When the ClH2O2Tm(10-1) surface (P21/m, monoclinic) (outermost layer Cl (out of OCl), subsurface Tm, O (out of OCl) and H) is calculated with r²SCAN+rVV10, the specific surface energy is 0.84 J/m².
When BaCF2MnO3 (P63/m, hexagonal) is calculated with r²SCAN+U, the elastic stiffness constant C11 is 131 GPa, the elastic stiffness constant C12 is 67.5 GPa, the elastic stiffness constant C13 is 35.4 GPa, the elastic stiffness constant C33 is 86.4 GPa and the elastic stiffness constant C44 is 32.5 GPa.
When RuO2(110) [P42/mnm] on top of NbC(100) [Fm-3m] is calculated with r²SCAN+rVV10, the work of separation is 2.06 J/m², the d_min (film–substrate) is 1.94 Å and the V_CPD is 1.73 eV.
We ran r²SCAN shifted to the HSE06 gap on La2MoO6 (P21/c, monoclinic) and found that its threshold energy for direct absorption of 1 per micrometer is 4.05 eV, its calculated excess of the optical onset over the energy gap is 0.31 eV, its threshold energy for direct absorption of 10 per micrometer is 4.34 eV, its direct contribution to the absorption coefficient at 589 nm is 0.00 per μm and its theoretical maximum power conversion efficiency of a 0.5 μm thick solar cell from direct absorption is 0.0 %.
When Al35N36Nb (P3m1, trigonal) is calculated with HSE06, the calculated Eg (with SOC) is 2.24 eV.
When the CaO4Sr(010) surface (C2/m, monoclinic) (4.7 Å film) is calculated with HISS, the surface EA is 0.75 eV.
When CrCs2S4Zn (Fddd, orthorhombic) is calculated with r²SCAN+rVV10, the Curie–Weiss temperature is -9.1 K.
We ran r2SCAN on AgIn4Pt2 (R-3m, rhombohedral) and found that its optical reflectivity R at 450 nm is 47 %, its optical reflectivity R at 550 nm is 62 %, its optical reflectivity R at 633 nm is 66 % and its optical reflectivity R at 650 nm is 67 %.
When KS4SiY (P21, monoclinic) (at 600 K) is calculated with r2SCAN, the median free path of the heat carriers is 6.4 nm, the median phonon group velocity (heat-carrying modes) is 2.4 km/s and the κ-weighted median phonon relaxation time is 2.3 ps.
We ran r²SCAN+rVV10 on HfTeS (C2/m) and found that its interband imaginary permittivity ε″ at 0.5 eV is 7.4, its interband imaginary permittivity ε″ at 0.75 eV is 5.6, its interband imaginary permittivity ε″ at 1 eV is 2.9, its interband imaginary permittivity ε″ at 1.25 eV is 3.6, its interband imaginary permittivity ε″ at 1.5 eV is 4.6 and its interband imaginary permittivity ε″ at 2 eV is 9.8.
We ran optB88-vdW on Ag2Cu2Rh (C2/m, monoclinic) and found that its density of electronic states g(E) within roughly 0.4 eV on either side of the Fermi level is 0.644 states/eV per atom and its formation energy referenced to the I4/m phases of RhCu4 and RhAg4 is 76.86 meV atom⁻¹.
When F6KSb (P42/mcm, tetragonal) is calculated with r2SCAN, the fluorine 2p occupation number per atom is 5.6 and the fluorine 2p band centre (filled states only, valence band top at zero) is -1.23 eV.
We ran r²SCAN with HSE06 band edges on an O-for-Sb substitution (O_Sb) in Pa3Rh3Sb4 (I-43d, cubic) and found that its charge-state transition level (−/2−) referenced to the VBM is 0.54 eV and its charge-state transition level (−/2−) under the CBM is 0.37 eV.
When MoO6Sb2 (P-1, triclinic) is calculated with r²SCAN+rVV10, the cell volume per atom is 13.9 Å³ per atom. Measurements on it find a volume of 14.05 Å³/atom (diffraction).
We ran r²SCAN+rVV10 on a-ZnO–GeO2–WO3 (65 mol% ZnO, 25 mol% GeO2, 10 mol% WO3) (remark: a learned potential made the glass) and found that its volumetric mass density is 5.42 g/cm3.
When the GeI2Th2(0001) surface (R-3m, rhombohedral) is calculated with rVV10, the specific surface energy is 0.15 J/m².
When Y2Ru2Al (Immm) is calculated with r2SCAN, the one-dimensional rms displacement of Y atoms at 0 K is 0.041 Å, the one-dimensional rms displacement of Ru atoms at 0 K is 0.041 Å and the one-dimensional rms displacement of Al atoms at 0 K is 0.053 Å.
We ran r²SCAN+rVV10 on Ag3AsSe4 (P-43m, cubic) and found that its bulk elastic modulus is 55 GPa.
When BaTiO3 (C2/m) is calculated with HISS, the calculated band-gap energy is 6.17 eV. Experimentally, BaTiO3 (perovskite) has a band gap of 3.2 eV (approximate, undoped).
When Cs2O3Pb (Cmcm, orthorhombic) is calculated with r2SCAN, the electronic contribution to the dielectric constant is 3.70, the index of refraction (n) is 1.92, the n_max − n_min is 0.162, the sub-bandgap reflectance is 0.100, the optical polarizability is 15.3 Å³ per formula unit and the wavenumber of the highest-lying longitudinal polar phonon is 602 1/cm.
When YCuZn4 (Pmma) is calculated with r2SCAN, the plasma energy ħω_p is 4.53 eV, the Fermi velocity vF (rms) is 5.54 ×10⁵ m/s, the figure of merit ρ0λ is 14.6 ×10⁻¹⁶ Ω m², the lowest plasma frequency ωp is 3.39 eV, the ωp,max is 5.43 eV and the ρλ along the most favorable axis is 11.2 ×10⁻¹⁶ Ω m².
When Co2GaZn2 (P4/mbm, tetragonal) is calculated with r2SCAN, the formation energy is 0.00 eV atom⁻¹.
We ran r2SCAN on Mg2SrZn4 (I4/mmm, tetragonal) and found that its Sr-site Vzz is 0.25 ×10²¹ V/m², its EFG asymmetry (Sr) is 0.00, its absolute value of eQV_zz/h at the strontium nucleus is 1.81 MHz, its highest nuclear quadrupole resonance frequency of strontium is 0.302 MHz, its Mg-site Vzz is -0.12 ×10²¹ V/m² and its EFG asymmetry (Mg) is 0.00.
When sulvanite Cu3NbTe4 (P-43m, cubic) is calculated with r²SCANh, the calculated min. direct gap is 2.09 eV, the crystal density is 6.19 g/cm3 and the ΔE vs. competing phases is -105 meV atom⁻¹.